| Crystal | Symmetry | System | Functional | Remark | Result | measured |
|---|---|---|---|---|---|---|
| TaFeTe$_{2}$ | P3m1 | spins parallel | MVS | - | DOS near E$_{F}$ (about ±0.4 eV) 0.519 states/eV per atom; spin polarisation in the vicinity of the Fermi level -78.82 %; maximum local spin moment 2.038 μB | - |
| VPd$_{4}$Cu$_{3}$ | Pmma | $\mathrm{Mo_{V}}$ defect, 1 in 4 | r²SCAN | doubtful: the cells may be in different spin or electronic states, so their differences needn't come from the stated change | DOS near E$_{F}$ (about ±0.4 eV) 0.621 states/eV per atom; M$_{tot}$ per cell 5.373 μB | - |
| Ni$_{3}$Cu$_{3}$Al$_{2}$ | R3m | neutral $\mathrm{Al_{Cu}}$ defect (next to 4 Al, 1 Cu and 3 Ni), 32-atom cell | r²SCAN+rVV10 | - | DOS near E$_{F}$ (about ±0.4 eV) 0.478 states/eV per atom | - |
| CaRu2BGe2 | P4/mmm | - | r²SCAN | - | DOS near E$_{F}$ (about ±0.4 eV) 0.337 states/eV per atom | - |
| Y6Au5Sn | Cmmm | neutral Y interstitial, 36-atom cell | rev-vdW-DF2 | - | DOS near E$_{F}$ (about ±0.4 eV) 0.716 states/eV per atom | - |
| TaCo$_{2}$ | Fd$\bar{3}$m | - | LDA | - | DOS near E$_{F}$ (about ±0.4 eV) 1.428 states/eV per atom; maximum local spin moment 0.000 μB | - |
| TiNb5Al2C4 | P3m1 | Sn substituting for Nb (site 2 of 5), 1 in 20 | vdW-DF-cx | - | DOS near E$_{F}$ (about ±0.4 eV) 0.350 states/eV per atom | - |
| Nb$_{2}$VCuAu | I4mm | - | r²SCAN | - | DOS near E$_{F}$ (about ±0.4 eV) 0.665 states/eV per atom; Nb$_{2}$VAu$_{2}$–Nb$_{2}$VCu$_{2}$ mixing energy (I4/mmm endmembers as reference) -19.75 meV per atom | - |
| Mg4In2N | I41/amd | neutral In vacancy, 28-atom cell | HSE06 | - | DOS near E$_{F}$ (about ±0.4 eV) 0.195 states/eV per atom | - |
| Mo$_{3}$VS$_{7}$Te | Pm | $\mathrm{Br_{S}}$ defect (site 7 of 7), 1 in 14 | HISS | - | DOS near E$_{F}$ (about ±0.4 eV) 0.160 states/eV per atom | - |
| Ca2LaIn9 | I4/mmm | I4/mmm order with 56% unlike pairs | r²SCAN+SOC | - | DOS near E$_{F}$ (about ±0.4 eV) 0.477 states/eV per atom | - |
| Ir$_{2}$In$_{2}$Al | C2/m | - | GGA-PBEsol | - | DOS near E$_{F}$ (about ±0.4 eV) 0.337 states/eV per atom; largest normal-mode wavenumber at the simulation cell's Brillouin-zone center 429.4 cm-1 | - |
| RhPtAl2 | Cmmm | neutral Al vacancy, 32-atom cell | r²SCAN | - | DOS near E$_{F}$ (about ±0.4 eV) 0.278 states/eV per atom | - |
| CaMn2P2 | I4/mmm | spins alternating (100) planes | SOGGA11 | - | DOS near E$_{F}$ (about ±0.4 eV) 1.013 states/eV per atom; maximum local spin moment 0.000 μB | CaMn2P2 (P-3m1): ordered moment 4.2 μB (single crystal, for Mn, 6 K, single-crystal neutron diffraction) |
| TiMo$_{2}$Zr$_{6}$N$_{3}$ | C2/m | - | r²SCAN | - | DOS near E$_{F}$ (about ±0.4 eV) 0.663 states/eV per atom; largest normal-mode wavenumber at the simulation cell's Brillouin-zone center 725.9 cm-1; MoZr$_{2}$N–TiZr$_{2}$N mixing energy (Immm endmembers as reference) -19.18 meV per atom | - |
| YNi$_{4}$Sb$_{2}$ | P4$_{2}$/mnm | - | LDA | - | DOS near E$_{F}$ (about ±0.4 eV) 0.787 states/eV per atom | - |
| W$_{3}$ZrS$_{7}$Te | P3m1 | -1.6% biaxial strain in the (0001) plane | r²SCAN+D3(BJ) | - | DOS near E$_{F}$ (about ±0.4 eV) 0.147 states/eV per atom; E(ε) − E(0) 8.523 meV per atom; avg. in-plane stress (+ = tension) -4.342 GPa | - |
| In$_{3}$Sn$_{5}$ | Pmmm | neutral $\mathrm{Sn_{i}}$ defect, 32-atom cell | r²SCAN | - | DOS near E$_{F}$ (about ±0.4 eV) 0.481 states/eV per atom | - |
| AgPS | Pnma | -2.4% biaxial strain in the (001) plane | GGA-PBEsol | - | DOS near E$_{F}$ (about ±0.4 eV) 0.061 states/eV per atom; E(ε) − E(0) 6.347 meV per atom; avg. in-plane stress (+ = tension) -2.152 GPa | - |
| Zr$_{7}$Rh$_{6}$ | R$\bar{3}$m | - | r²SCAN | - | DOS near E$_{F}$ (about ±0.4 eV) 0.794 states/eV per atom | - |
| VAu2 | Cmcm | +3.6% biaxial strain in the (010) plane, other dimensions held | vdW-DF2 | - | DOS near E$_{F}$ (about ±0.4 eV) 0.893 states/eV per atom; maximum local spin moment 2.368 μB | - |
| ZrTi$_{2}$Co$_{6}$Sn$_{3}$ | Immm | - | r²SCAN | - | DOS near E$_{F}$ (about ±0.4 eV) 0.256 states/eV per atom; spin polarisation in the vicinity of the Fermi level 63.75 %; largest normal-mode wavenumber at the simulation cell's Brillouin-zone center 260.3 cm-1; maximum local spin moment 1.257 μB; ZrCo$_{2}$Sn–TiCo$_{2}$Sn mixing energy (Fm$\bar{3}$m endmembers as reference) 9.868 meV per atom | - |
| Sc$_{2}$Pd$_{2}$Ag | P4/mbm | $\mathrm{Zn_{Pd}}$ defect, 1 in 12 | LDA | - | DOS near E$_{F}$ (about ±0.4 eV) 0.697 states/eV per atom | - |
| Ru3IrCu2Al6 | P4/mmm | - | r²SCAN+rVV10 | - | DOS near E$_{F}$ (about ±0.4 eV) 0.450 states/eV per atom | - |